Simulation summary

formula & symmetry & system & method & volume [Å³ per atom] & lab value \\
\hline
Zr2Y2Se7 & No. 12 & - & HSE06 & 32.4 & - \\
InFeY & No. 12 & at 6 gigapascals & PBEsol & 19.1 & - \\
CuPtHfSc & No. 216 & - & r2SCAN & 17.4 & - \\
BiAu2Y & No. 225 & - & r2SCAN & 22.9 & - \\
PdPt2Co & No. 123 & ferromagnetic alignment & r2SCAN & 14.2 & - \\
PtNi15Co4 & No. 123 & - & r2SCAN & 10.9 & - \\
PtTi & P213 & - & r2SCAN+rVV10 & 16.0 & PtTi (Pm-3m): volume = 16.26 Å³/atom (diffraction) \\
C10H12N4O2SZn & P-1 & - & r2SCAN+rVV10 & 9.6 & - \\
Ba5YC6 & C2/m & at 2 GPa & MACE-MPA-0 (machine-learned potential) & 23.5 & - \\
ordered PbSi0.25Ge0.75 & No. 156 & biaxially strained by -1.5% in the (10-10) plane & SevenNet-0 (machine-learned potential) & 33.5 & - \\
VIrPb & F-43m & - & r2SCAN & 19.5 & - \\
SnSi8C & No. 160 & - & LDA & 18.7 & - \\
Rh5Mg & No. 189 & - & HSE06 & 13.9 & - \\
Ag5BS4 & No. 59 & - & r2SCAN & 18.5 & - \\
Ta6ErCsBr18 & No. 163 & - & r2SCAN+rVV10 & 28.1 & - \\
Al3Ga4NP6 & No. 160 & - & GFN1-xTB (tight binding) & 20.7 & - \\
SnAl3V12 & No. 47 & - & r2SCAN & 14.3 & - \\
Ni2TaAl & No. 123 & - & HSE06 & 12.8 & - \\
PbMg2S3 & No. 164 & - & PBEsol & 20.1 & - \\
Ga2MnSrO6 & No. 15 & - & r2SCAN+U & 12.9 & - \\
CoAuS2 & No. 166 & - & MACE-MPA-0 (machine-learned potential) & 17.2 & - \\
V3Rh5 & Amm2 & - & HSE06 & 13.2 & - \\
Al7Pd2Y3 & No. 166 & - & r2SCAN & 18.8 & - \\
Ga6P2AsSb3 & No. 156 & uniaxial strain ε = +2.4% along [0001] & PBEsol & 25.0 & - \\
Bi2PtPd & No. 164 & - & r2SCAN & 22.8 & - \\
MoZr6GdO16 & No. 97 & - & r2SCAN & 11.3 & - \\
Ba3Bi0.75Sb0.25N & No. 194 & random mixed crystal & r2SCAN+rVV10 & 33.2 & - \\
UFeBa3Se6 & No. 167 & - & r2SCAN+rVV10 & 28.6 & - \\
Nb14InLi13O28 & No. 143 & - & r2SCAN & 9.8 & - \\
Bi4Pd3Sr2 & No. 139 & - & r2SCAN & 26.9 & - \\
BiAuCs2 & No. 63 & - & r2SCAN & 46.3 & - \\
Cd3SnS2TeSe & Pmm2 & - & r2SCAN & 23.9 & - \\